Computed values

formula	space group	case	theory	remark	result	experimental value
orthorhombic Li$_{6}$O$_{9}$Si$_{2}$Sn	#36	-	r2SCAN	-	mass per unit volume 3.19 g/cm3; cohesive energy 5.10 eV per atom	-
orthorhombic Ba$_{13}$Ir$_{2}$Zn$_{4}$	#71	-	r2SCAN	-	maximum magnetic moment on an individual atom 0.26 μ_B; saturation magnetic polarisation J$_{s}$ 0.04 T; unsigned degree of spin polarisation at E$_{F}$ 2 %; energy gain of the FM state over the most stable alternative spin configuration 370 meV per magnetic atom	-
Os(0001)-supported Os$_{3}$Pt at 400 °C under a pressure of 100 Pa	-	-	VASP (RPBE)	-	lowest energy of exchange with the subsurface layer 1.24 eV; O + H reaction barrier 1.43 eV; OH + H reaction barrier 0.99 eV; log10 of the cleaning time in s 0.77	-
RbK3Pd2C4	P3m1	temperature: 800	PET-MAD, by classical dynamics at 300 K	-	linear CTE at 300 K (MD, universal potential) 22.6 ×10⁻⁶ K⁻¹	-
orthorhombic CdCsLaTe$_{3}$	#63	-	r2SCAN+rVV10, averaged at 300 K	-	direction-averaged hole mass 0.72 m0	-
cubic CInNi$_{3}$	#221	-	r2SCAN	-	net magnetization 0.00 Bohr magnetons per atom	-
tetragonal CaSnTe$_{2}$	#129	-	r2SCAN	-	r2SCAN high-frequency relative permittivity 20.57	-
La2Ni2I	Ama2	-	PBEsol	-	bulk resistivity at room temperature 109.7 uOhm cm	-
orthorhombic Cu$_{2}$Ga$_{2}$SSe$_{3}$	#42	-	HSE06	-	theoretical energy gap 1.10 eV	CuGaS0.5Se1.5 (alloy, I-42d): optical gap 1.67 eV (absorption)
tetragonal La$_{2}$O$_{2}$Te (lanthanum oxytelluride)	#139	+1.5% equibiaxial strain in (001)	PBE	doubtful	m$_{e}$* 0.51 m0	-
hexagonal CsAlF$_{4}$ (caesium tetrafluoroaluminate)	#189	-	r2SCAN	-	mean atomic volume 16.0 Å³ per atom	volume 16.12 Å³/atom (diffraction)
orthorhombic CuPd$_{2}$	#63	pressurized to 8 GPa	PBEsol	-	cell parameter a 3.674 angstrom; b-axis lattice constant 11.32 angstrom; unit-cell parameter c 3.770 angstrom; mass per unit volume 11.70 g/cm3; nearest-neighbor distance averaged over all atoms 2.604 angstrom; average nearest-neighbor distance at the 12-coordinate Cu site 2.637 angstrom	-
monoclinic Mo$_{2}$S$_{3}$Se$_{3}$W	#8	two-dimensional (2D) nanosheet, 2-layer	PET-OMat-S+D3(BJ) (machine-learned potential)	-	energy of cleavage 0.54 J/m^2	-
orthorhombic AsBaKPt	#62	-	r2SCAN	-	E$_{form}$ -0.85 eV per atom	-
orthorhombic AgS$_{2}$	#58	-	PBE	-	mass per unit volume 4.61 g/cm3; decomposition energy ΔE$_{d}$ (compound minus competing phases) 21 meV atom⁻¹; cohesive energy 2.89 eV per atom; total density of states (TDOS) at E$_{F}$ 0.44 per eV per atom	-
HgZn3S4	Pm	+1% biaxial strain in the (010) plane	r2SCAN	-	lowest optical phonon frequency at Γ (imaginary shown as negative) 31.75 cm^-1	-